Computed values

According to r2SCAN, a (0001)-oriented surface of rhombohedral Ti2CO (R3m, No. 160) (terminated by half a plane of O over Ti) has a work function Φ of 4.71 eV.
At the r²SCAN+rVV10 level, Al2SbAs (I-42d) (at 600 K) shows a third-order force as a percentage of the second-order force for classical thermal displacements of 24, a four-phonon share of heat-carrying phonon scattering in per cent of 25 and a tunnelling contribution as a percentage of thermal conductivity of 1.
According to r2SCAN, orthorhombic scandium hafnium titanium oxide (Sc4HfTiO10) (Amm2, No. 38) has a density of 4.520 g cm⁻³, a ⟨d_NN⟩ of 2.006 Å, a length of lattice vector a of 10.28 Å, a unit-cell edge length b of 3.909 Å, a cell length c of 10.35 Å and a Ti–neighbour distance averaged over the 6 closest atoms of 1.997 Å.
At the r²SCAN+SOC level, holes in hexagonal intermetallic YMgIn (P-62m, No. 189) (remark: The undoped crystal's own electrons and holes change the coefficient by 10 μV/K or more up to 10²⁰ per cm³ at 300 K, up to 10²¹ at 600 K and up to 10²¹ at 900 K, and the second set's often at heavier doping and lower temperature too. Those values, of which some even have their sign reversed, hang on the overlap, and on giving electrons and holes the same relaxation time. r2SCAN can close a real gap. HSE06 gives these bands no gap) shows a maximum power factor divided by relaxation time at 300 K of 3.7 ×10¹⁰ W/(m K² s), a maximum power factor divided by relaxation time at 600 K of 8.7 ×10¹⁰ W/(m K² s) and a maximum power factor divided by relaxation time at 900 K of 11 ×10¹⁰ W/(m K² s).
At the r2SCAN level, hexagonal intermetallic Mg5Rh2 (P63/mmc, No. 194) shows a R(450 nm) of 54 %, a R(550 nm) of 59 %, a R(633 nm) of 61 % and a R(650 nm) of 61 %.
According to HSE06, tetragonal yttrium scandium platinum phosphide (Y2ScPt7P3) (I-4m2, No. 119) has a bandgap calculated with spin–orbit coupling (SOC) of 0.00 eV.
At the r2SCAN level, Ni5ZnGa4 (P4/mmm) shows a width of the hyperbolic frequency range of 0.00 eV and an interband ε_2 averaged over 800–2500 nm of 9.3.
At the HSE06+SOC level, AlAs/In0.3125Al0.6875As on In0.4375Al0.5625P(001) shows a conduction-band edge of In0.3125Al0.6875As above that of AlAs of 0.0947 eV, a valence-band edge of AlAs above that of In0.3125Al0.6875As of -0.312 eV, a calculated band gap E_g of AlAs of 1.97 eV and a calculated band gap E_g of In0.3125Al0.6875As of 1.75 eV.
According to r2SCAN, rhombohedral Y6Ca2SbSe7 (R-3m, No. 166) has an atomic volume of 25.1 Å³ per atom.
According to r2SCAN, Cs2MnFe(CN)6 (Fm-3m) has a site-averaged Mn spin moment (incl. induced contributions) of 5 Bohr magnetons.
According to r2SCAN, Ba2Mg2SeS3 (Pmm2) (+2% uniaxial strain along [001], other dimensions held) has a lowest optical phonon frequency at Γ (imaginary shown as negative) of 47.67 cm-1, a mean clamped-ion dielectric constant of 4.679 and a n_∞ (orientational average) of 2.163.
At the r2SCAN level, tetragonal intermetallic Ba2Ag4InGa3 (P-4m2, No. 115) shows an electric field gradient V_zz at Ba of 0.93 ×10²¹ V/m², an asymmetry parameter η of the Ba EFG tensor of 0.63, a magnitude of C_Q(Ba) of 5.29 MHz, a highest nuclear quadrupole resonance frequency of barium of 2.81 MHz, an electric field gradient V_zz at In of -7.53 ×10²¹ V/m² and an asymmetry parameter η of the In EFG tensor of 0.00.
According to r²SCAN+rVV10, CuPd(110) in contact with β-YF3-type YF3(001) (remark: this method failed a lab check: a work of adhesion's change between two substrates) has a work of separation of 0.73 J m⁻², a work of adhesion W_ad (at most 2γ_metal) of 0.73 J m⁻² and a θ_c of 129 degrees.
At the HSE06 level, monoclinic Ga2BaTeO6 (C2/c, No. 15) shows a calculated minimum direct band gap of 4.47 eV, a bandgap calculated with spin–orbit coupling (SOC) of 4.41 eV and a calculated spin-orbit-corrected direct band-gap energy of 4.44 eV.
According to r²SCAN+U, trirutile-type Ta2NiO6 has a specific heat (300 K) of 0.333 J/g·K.
According to HSE06, C12H11Cl3N3Ru (P-1) has a calculated minimum direct band gap of 2.03 eV.
According to LDA, Cd2ZnTe3 (P3m1) has a calculated lowest direct band-gap energy E_dir of 0.681 eV.
At the r²SCAN with HSE06 band edges level, Ca on Al's site in Ca3Al2O6 (I4/mmm) (remark: further charges may be stable) shows a transition level ε(0/-) measured from the VBM of 0.81 eV and a transition level ε(0/-) measured down from the CBM of 3.39 eV.
At the r2SCAN level, monoclinic Sc4AsSe2S (P2/m, No. 10) shows an imaginary part of the dielectric constant due to interband transitions at 0.5 eV of 24, an imaginary part of the dielectric constant due to interband transitions at 0.75 eV of 9.9, an imaginary part of the dielectric constant due to interband transitions at 1 eV of 16, an imaginary part of the dielectric constant due to interband transitions at 1.25 eV of 10, an imaginary part of the dielectric constant due to interband transitions at 1.5 eV of 5.9 and an imaginary part of the dielectric constant due to interband transitions at 2 eV of 3.5.
At the r²SCAN+rVV10 level, tetragonal Cu3GeSe4 (I-42m, No. 121) shows a K_0 of 76 GPa.
According to r²SCAN+U, monoclinic CrSe3O8H (P21/c, No. 14) has a net spin moment of 0.00 Bohr magnetons per atom.
According to HSE06, KPbPu2Cl8 (Pmmm) has a calculated energy gap of 0.11 eV.
According to r2SCAN, YRhAu2 (I-4m2) has a bare intraband plasma frequency ħω_p of 4.29 eV, a minimum unscreened plasma energy over polarizations of 3.96 eV, a lowest plasmon frequency of 11.17 eV, an α_s (opaque sample) of 46 %, a T_vis of a 10 nm film of 20 % and a width of the hyperbolic frequency range of 0.00 eV.
According to r²SCAN+rVV10 with HSE06 band edges, Cd_Mg in tetragonal magnesium cadmium telluride (MgCdTe2) (P-4m2, No. 115) (in the growth that favours it most) has a ΔE_f(q = +2) with the Fermi energy at the VBM of 0.81 eV and a ΔE_f(q = 0) with the Fermi energy at the VBM of 0.01 eV.
According to PBEsol, ZrAuIn (P63mc) has a lowest optical phonon frequency at Γ (imaginary shown as negative) of 67.54 cm-1.
Measurements on C2H7N5O4 (P21/c) find a volume of 9.01 Å³/atom (100 K, diffraction). According to r²SCAN+rVV10, monoclinic C2H7N5O4 (P21/c, No. 14) has an atomic volume of 8.6 Å³ per atom.
According to r2SCAN, orthorhombic scandium rhodium silicide (ScRhSi2) (Pnma, No. 62) has a phonon energy at which the cumulative resistivity at 77 K reaches 50% of its total of 19 meV.
At the r²SCAN+rVV10 level, rhombohedral Bi6GeSe10 (R-3m, No. 166) shows an effective mass of holes in the a–b plane of 0.29 mₑ and a hole eff. mass (c direction) of 0.95 mₑ.
According to r2SCAN, orthorhombic sodium molybdenum oxide (Na2Mo2O7) (Cmce, No. 64) has an elastic tensor component C44 of 16.6 GPa, an elastic tensor component C55 of 24.2 GPa and an elastic tensor component C66 of 27.8 GPa.
According to SCAN, trigonal lead mercury zinc selenide (PbHgZn2Se4) (P3m1, No. 156) (remark: doubtful: the cell isn't fully relaxed) has a calculated energy gap of 0.90 eV.
At the HSE06 level, cubic rubidium scandium chloride (Rb3ScCl6) (Fm-3m, No. 225) shows a calculated minimum direct band gap of 5.76 eV and a bandgap calculated with spin–orbit coupling (SOC) of 5.74 eV.
According to r2SCAN, Ni3CoSe6 (R3) has a ρ × λ (worst axis) of 27.9 ×10⁻¹⁶ Ω m² and a degree of transport spin polarisation of 2 %.